Simulation summary

According to DFT-r2SCAN, BaSrAl4O8 (barium strontium aluminum oxide) (P-31m) has a formation energy of -3.33 eV per atom.
According to r²SCAN+rVV10, Tl3Pu2TiSe6 (thallium plutonium titanium selenide) (C2/m) has a formation energy of -1.25 eV per atom.
At the DFT (LDA) level, ScCu4Ga (F-43m) shows a formation energy of -0.30 eV per atom.
According to PET-OMat-S+D3(BJ) (machine-learned potential), Mg2KCsSbAs (Imm2) has a formation energy of -0.61 eV per atom.
At the DFT-r2SCAN level, HfPd3Au2 (Cmmm) shows a formation energy of -0.60 eV per atom.
According to DFT-r2SCAN, CaAgTe2 (calcium silver telluride) (P1) has a formation energy of -0.98 eV per atom.
According to r²SCAN+rVV10, the Cr-Bi compound Cr3Bi2 (R-3m) has a formation energy of 0.61 eV per atom.
According to r²SCAN+rVV10, LaCuSnSe3 (lanthanum copper tin selenide) (P21/m) has a formation energy of -1.13 eV per atom.
According to r²SCAN+U, MnGeBO5 (Pnnm) has a formation energy of -2.08 eV per atom.
At the B3LYP level, KB6 (potassium boride) (Pm-3m) shows a formation energy of -0.08 eV per atom.
According to r²SCAN+rVV10, InSbTe2 (P4/mmm) has a formation energy of -0.20 eV per atom.
According to optB86b-vdW, NaMgF3 (sodium magnesium fluoride) (Pnma) has a formation energy of -3.39 eV per atom. Measurements on NaMgF3 (Pnma) find a formation enthalpy of -1716 kJ/mol (298 K).
According to r²SCAN+rVV10, La3YBi2 (P-4m2) has a formation energy of -0.86 eV per atom.
At the r²SCAN+rVV10 level, NiAs-type ZrTe shows a formation energy of -0.99 eV per atom.
According to r²SCAN+rVV10, Sr3Sb2 (strontium antimonide) (P-3m1) has a formation energy of -1.23 eV per atom.
At the r²SCAN0 level, chalcopyrite FeAgSe2 shows a formation energy of -0.52 eV per atom.
According to r²SCAN+rVV10, C12H8CdI2N4O (P21) has a formation energy of -0.07 eV per atom.
According to PET-MAD-S 1.6 (machine-learned potential), YOs2 (Fd-3m) has a formation energy of -0.31 eV per atom. When YOs2 (P63/mmc) is measured, the formation enthalpy is -74.4 kJ/mol, or -0.257 eV/atom (powder, direct synthesis calorimetry at 1473 K).
According to DFT-PBEsol, Ag3CuTh4As4O4 (I-42m) has a formation energy of -1.93 eV per atom.
According to PET-MAD-S 1.6 (machine-learned potential), the Ti-Pb compound Ti7Pb (I4/mmm) has a formation energy of -0.04 eV per atom.
According to DFT-r2SCAN, AmNa8Si6O18 (R-3m) has a formation energy of -2.68 eV per atom.
According to LAK, chalcopyrite AlAgSe2 has a formation energy of -0.76 eV per atom.
According to DFT-PBEsol, Ta3MoC4 (I4/mmm) has a formation energy of -0.49 eV per atom.
At the PET-MAD-S 1.6 (machine-learned potential) level, BaCd3Te4 (barium cadmium telluride) (Cmmm) shows a formation energy of -0.79 eV per atom.
According to DFT-PBEsol, Al4In2P5As (P3m1) has a formation energy of -0.42 eV per atom.
According to r²SCAN+rVV10, Ag2CaGeSe4 (Pmn21) has a formation energy of -0.68 eV per atom.
At the r²SCAN+rVV10 level, the K-Hg compound K2Hg (P63/mmc) shows a formation energy of -0.05 eV per atom.
At the DFT-r2SCAN level, the Pd-Cu-Ag compound Pd4Cu4Ag (P-1) shows a formation energy of -0.07 eV per atom.
According to DFT-r2SCAN, BaRb4Ge3O9 (C2) has a formation energy of -2.08 eV per atom.
According to r²SCAN+rVV10, Li2Si (lithium silicide) (R-3m) has a formation energy of -0.23 eV per atom.
According to DFT-r2SCAN, Ag2Cs4AsSb (Amm2) has a formation energy of -0.50 eV per atom.
According to DFT-r2SCAN, the Sr-Zn-Al compound Sr3Zn3Al (C2/m) has a formation energy of -0.23 eV per atom.